DFT (r2SCAN) predicts that CaGa2N2 (#194) has a density of 5.23 g/cm³, an energy above competing phases of 9 meV/atom and a cohesive energy of 4.24 eV/atom.

PBEsol with the coupling to phonons predicts that HfN3Zr2 (#164) has a Sommerfeld coefficient γ of 7.52 mJ/(mol K²).

MACE-MPA-0+D3(BJ) (machine-learned potential) predicts that bismoclite (bismuth(III) oxychloride) (+4.5% uniaxial strain along [110], other dimensions held) (remark: without LO-TO splitting) has a top optical phonon of 452 cm⁻¹.

DFT (PBEsol) predicts that the V_Ti^{0} defect in Al2TaTi (#47) (32-atom cell) has a density of states within about 0.4 eV of the Fermi level of 0.664 states/eV per atom.

DFT (PBE) gives CaMgO2 (calcium magnesium dioxide) (#123) a computed band gap of 3.11 eV.

DFT (PBE) predicts that CHfTi (#160) has a volume of 14.8 Å³ per atom.

DFT (PBEsol) predicts that AlB2-type TiB2 (P6/mmm) (+2.4% uniaxial strain along [1-100], other dimensions held) has a computed band gap of 0.00 eV. In the lab, unstrained TiB2 (P6/mmm) shows a band gap of 0 eV (a metal, no gap).

DFT-LDA gives C2TaTi (#123) a density of states within about 0.2 eV of the Fermi level of 0.290 states/eV per atom and a mean Fermi velocity of 6.867 10⁵ m/s.

r2SCAN+rVV10 predicts that LiGaBr4 (lithium tetrabromogallate) (#14) has an energy of formation of -1.22 eV per atom.

DFT (PBEsol) predicts that CCdSe3 (#167) has a computed smallest direct gap of 0.568 eV.

hybrid DFT (HSE06) gives zinc-blende InP (F-43m) (-1.5% uniaxial strain along [111]) a computed smallest direct gap of 1.280 eV. Experiment gives unstrained InP (cubic (-43m), F-43m) a band gap of 1.35 eV.

DFT (r2SCAN) predicts that BaP2Zn2 (#164) has a volume of 22.1 Å³ per atom. Experimentally, BaP2Zn2 (I4/mmm) has a volume of 21.37 Å³/atom (diffraction).

DFT (r2SCAN) predicts that CuLuS2 (#156) has a mean electron mass of 0.75 electron masses.

HSE06@PBE gives Al4AsP3 (#115) (on the lattice of Ga4P3As) a computed band gap of 2.05 eV.

rVV10 gives a 2D sheet of alpha-stannous sulfide (3 layers) a cleavage energy of 0.57 J/m².

r2SCAN+rVV10 predicts that BiSeBr (bismuth selenide bromide) (#62) (remark: without LO-TO splitting) has a top optical phonon of 192 cm⁻¹. Experiment gives BiSeBr (Pnma) a highest zone-centre phonon of 180 cm⁻¹ (film, Raman).